Calculated properties

| Compound | Symmetry | System | Functional | Remark | V/N [Å3/atom] | expt. |
|---|---|---|---|---|---|---|
| In3Al2N4As | Imm2 | - | PET-MAD-S 1.6 (machine-learned potential) | - | 15 | - |
| InHfZn | I4mm | - | r2SCAN | - | 19 | - |
| coesite (SiO2) | C2/c | - | Vashishta (force field) | - | 12 | volume = 11.39 Å³/atom (diffraction) |
| Sr7MnRh8Te8O48 | C2 | - | r2SCAN | - | 14 | - |
| Cs2GeSe3 | C2/m | - | r2SCAN+rVV10 | - | 37 | - |
| TaAg2Al3 | P4mm | - | SOGGA11 | - | 17 | - |
| TaCu8 | I4/mmm | - | SevenNet-0 (machine-learned potential) | - | 13 | - |
| CoPdCu2N | P4/mmm | -4.5% biaxial strain in the (001) plane | AM05 | - | 10 | - |
| omega-Zr | P6/mmm | - | GAM | - | 24 | Zr (Im-3m): volume = 23.72 Å³/atom (diffraction) |
| CdP2 | Cmc21 | - | r2SCAN+rVV10 | - | 22 | CdP2 (Pna21): volume = 23.07 Å³/atom (diffraction) |
| MgHf3Co4Sb4 | P-43m | - | r2SCAN | - | 18 | - |
| C6H8O2N2S | P-1 | - | r2SCAN+rVV10 | - | 9 | volume = 10.24 Å³/atom (295 K, diffraction) |
| NiIrPt2 | R3m | - | r2SCAN | - | 14 | - |
| Li4PtO4 | I4/m | - | LDA | doubtful: it relaxed to a cell whose proportions differ from the given one's by over 8% | 9 | - |
| ErPt3 | Pm-3m | - | revPBE | - | 17 | volume = 16.63 Å³/atom (diffraction) |
| Rb | Im-3m | - | r2SCANh | - | 96 | volume = 88.37 Å³/atom (77 K, diffraction) |
| Ca6InGaO2 | Fm-3m | at 1 GPa | HSE06 | - | 22 | - |
| Rh2In3 | P-3m1 | - | r2SCAN | - | 19 | - |
| Ir6ZnGa5 | Cmmm | - | r2SCAN | - | 14 | - |
| Mg3BN3 | P4/mmm | +1% biaxial strain in the (001) plane | MACE-MPA-0 (machine-learned potential) | - | 11 | unstrained Mg3BN3 (P63/mmc): volume = 12.46 Å³/atom (diffraction) |
| chalcopyrite CuInS2 | I-42d | - | RPBE | - | 23 | volume = 21.22 Å³/atom (diffraction) |
| Fr2WOCl5 | I4mm | +1% biaxial strain in the (001) plane | SG4 | - | 31 | - |
| Tb3Pd7P4 | C2/m | - | r2SCAN | - | 17 | - |
| Ba2C2Br | C2/c | - | PBEsol | - | 27 | - |